Computed values

## orthorhombic FeW2B2 in Immm
r²SCAN results
atomic volume: 10 Å^3/atom

## Nb8Si in C2/m
r²SCAN results
atomic volume: 18 Å^3/atom

## triclinic Nb3TaP8 in P1, +3.6% isotropic strain within the (001) plane
PBEsol results
atomic volume: 16 Å^3/atom

## trigonal In3Se2S in P3m1, P = 3 GPa
HSE06+D3(BJ) results
atomic volume: 25 Å^3/atom

## rhombohedral PtCoSi4 in R-3m
r²SCAN results
atomic volume: 14 Å^3/atom

## orthorhombic Sn2PbAu4Ag in Pmm2
PBEsol results
atomic volume: 21 Å^3/atom

## alpha-GaAgO2 in R-3m, +0.8% [0001] uniaxial strain
PBEsol results
atomic volume: 12 Å^3/atom
experiment: unstrained GaAgO2 (Pna21): volume = 13.59 Å³/atom (293 K, diffraction)

## triclinic In2Zn2Ag3 in P-1
r²SCAN results
atomic volume: 19 Å^3/atom